| compound | symmetry | case | method | remark | formation energy from the elements [eV/atom] | observed |
|---|---|---|---|---|---|---|
| chromium(III) chloride | C2/m, No. 12 | - | RPBE | - | -1.14 | formation enthalpy -570.3 kJ/mol (monoclinic, 298 K) |
| Zr13Ru2 | P-1 | - | r2SCAN | - | -0.10 | - |
| Ag2 Ni1 Np1 O6 | R3̄, No. 148 | - | r2SCAN+U | - | -1.49 | - |
| Rb2 S1 Se2 | Cmc2₁, No. 36 | - | HSE06 | - | -0.85 | - |
| Ni₂Si₀.₈₇₅Ge₀.₁₂₅O₄ | Fd3̄m, No. 227 | random-alloy phase | r2SCAN+U | - | -1.99 | - |
| TiV3S8 | P63mc | - | r2SCAN | - | -1.08 | - |
| Au2 Ca8 Pd1 | C2/m, No. 12 | - | r2SCAN | - | -0.47 | - |
| holmium orthoferrite perovskite | - | - | PBE+U | - | -2.80 | formation enthalpy -1364 kJ/mol (298.15 K, solid-state electrochemical cells and DSC) |
| Cd1 Cu2 Se4 Si1 | Ama2, No. 40 | - | MACE-MPA-0 (machine-learned potential) | - | -0.28 | - |
| Se8 Sn2 Ta1 V1 | P1̄, No. 2 | - | PET-OMat-S (machine-learned potential) | doubtful: it includes the strain energy of another functional's geometry | -0.49 | - |
| Cu1 Sb1 | P6₃/mmc, No. 194 | - | PBEsol | - | 0.00 | - |
| ZrPd2In | Fm-3m | - | PBEsol | - | -0.73 | - |
| RaPuF6 | R-3m | - | r2SCAN | - | -3.91 | - |
| Au3 Ba4 | C2/m, No. 12 | - | r2SCAN | - | -0.67 | - |
| Cu7 Si1 | Fm3̄m, No. 225 | - | MACE-MPA-0 (machine-learned potential) | - | -0.04 | - |
| KLiCoO3 | Cmcm | - | r2SCAN+U | - | -1.50 | - |
| Hf3 Mo1 N6 | Ia3̄, No. 206 | - | r2SCAN | - | -1.36 | - |
| Au2 Ni1 Zn1 | Fm3̄m, No. 225 | - | optB88-vdW | - | -0.11 | - |
| La1 O2 | Fm3̄m, No. 225 | - | r2SCAN | doubtful: a missing or small moment may come from starting with too little spin, or none | -2.86 | - |
| Ni1 Pd1 Sn2 Ti2 | Pm, No. 6 | - | r2SCAN | - | -0.60 | - |
| ordered Mg₀.₈Hg₀.₂S | R3m, No. 160 | - | r2SCAN+rVV10 | - | -1.35 | - |
| Ag1 Au1 Cu1 Zn2 | Cmcm, No. 63 | - | r2SCAN | - | -0.11 | - |
| ordered CaAuP₀.₅Sb₀.₅ | P3m1, No. 156 | - | HSE06 | - | -0.86 | - |
| H1 O2 Pm1 | P2₁/m, No. 11 | - | r2SCAN | - | -2.77 | - |
| half-Heusler lanthanum platinum bismuthide | F4̄3m, No. 216 | - | HSE06 | doubtful: it includes the strain energy of another functional's geometry | -1.27 | - |
| YMgBi2 | P4/nmm | - | r2SCAN+rVV10 | - | -0.59 | - |
| Nd4 O7 S3 Si2 | I4₁/amd, No. 141 | - | r2SCAN | - | -3.16 | - |
| MgY2SnO6 | P-6m2 | - | HSE06 | - | -2.88 | - |
| RhSnTe | P21/c | - | r2SCAN+rVV10 | doubtful: it includes the strain energy of another functional's geometry | -0.54 | - |
| Bi1 Ga1 O3 | Cm, No. 8 | - | r2SCAN+rVV10 | - | -1.73 | - |
| Al1 O1 Zr3 | Pm3̄m, No. 221 | - | PBEsol | - | -1.26 | - |
| AuAgSn4 | P2/m | - | PBEsol | - | -0.08 | - |